Simulation summary

2H-silicon carbide in P63mc, -0.8% biaxial strain in the (11-20) plane / MACE-MPA-0 (machine-learned potential) / volume: 10.5 Å³/atom; vs expt.: unstrained SiC (P63mc): volume = 10.34 Å³/atom (diffraction)
rhombohedral HfRu in R-3m / DFT (LDA) / calculated band gap: 0.00 eV
Zn10As2S13 in Cm / r2SCAN+rVV10 / density: 3.94 g/cm³ / energy above competing phases: 46 meV/atom / cohesive energy: 3.28 eV/atom
monoclinic LiBe2(BO3)F2 in C2 / r2SCAN+rVV10 / calculated band gap: 7.32 eV
orthorhombic indium oxyiodide (InOI) in Pmmn / r2SCAN+rVV10 / static dielectric constant: 9.3
P4O6 in P21/m / r2SCAN+D4 / formation energy: -1.61 eV/atom; vs expt.: formation enthalpy = -1640.1 kJ/mol, or -1.6998 eV/atom (298 K)
tetragonal Ta3Al5 in P4/mmm / DFT-r2SCAN / lowest optical phonon at the zone centre (negative if imaginary): 96.28 cm⁻¹
monoclinic ordered Hf0.375Ti0.625N in P2/m, +3% biaxial strain in the (001) plane, other dimensions held / DFT-r2SCAN / density of states within about 0.4 eV of the Fermi level: 0.420 states/eV per atom / energy relative to the unstrained cell: 34.97 meV/atom / mean in-plane stress, positive in tension: 17.36 GPa
zinc-blende BeS in F-43m, +2.4% uniaxial strain along [111] / DFT (LDA) / hole mass (harmonic mean over directions): 0.454 m_e / energy relative to the unstrained cell: 4.815 meV/atom / uniaxial stress, positive in tension: 4.655 GPa
rhombohedral PbHf(BO3)2 in R-3, temperature: 300 / Boltzmann equation in r2SCAN / mean lattice thermal conductivity in r2SCAN at 300 K: 2.47 W/(m K)
Ti3Mo3Al2 in R32 / DFT-PBE / calculated band gap: 0.00 eV
orthorhombic thallium(I) selenide (Tl2Se) in Cmc21 / r2SCAN+rVV10 / density: 8.45 g/cm³ / energy above competing phases: 19 meV/atom / cohesive energy: 2.87 eV/atom; vs expt.: Tl2Se (phase not stated): density = 9.05 g/cm³ (298 K), cohesive energy = 2.37 eV per atom (heats of formation)
rhombohedral GaSi2As in R3m / r2SCAN with independent particles and HSE06's gap, where absorption reaches 1 per μm (remark: by direct transitions alone, 0.71 eV above the indirect gap) / photon energy at which absorption reaches 1 per μm: 2.02 eV
rutile magnesium fluoride in P42/mnm / PBEsol, harmonic / lowest optical phonon at Γ (negative if imaginary) by PBEsol: 84 cm⁻¹ / highest phonon at Γ without the LO shift by PBEsol: 500 cm⁻¹ / lowest phonon among the waves that double the cell (negative if imaginary) by PBEsol: 110 cm⁻¹ / most imaginary phonon (negative, or 0 if there is none) by PBEsol: 0 cm⁻¹ / top of the phonon spectrum by PBEsol: 605 cm⁻¹ / mean phonon frequency by PBEsol: 314 cm⁻¹; vs expt.: highest zone-centre phonon = 515 cm⁻¹ (polarized Raman scattering at room temperature)
Ra2PbO4 in I4/mmm / DFT-r2SCAN / energy to give off O2: 3.87 eV per molecule / mass that the first step gives off as O2: 2.2 %
EuGe2-type CaSi2 in P-3m1 / DFT-PBEsol / volume: 20.9 Å³/atom; vs expt.: volume = 22.25 Å³/atom (diffraction)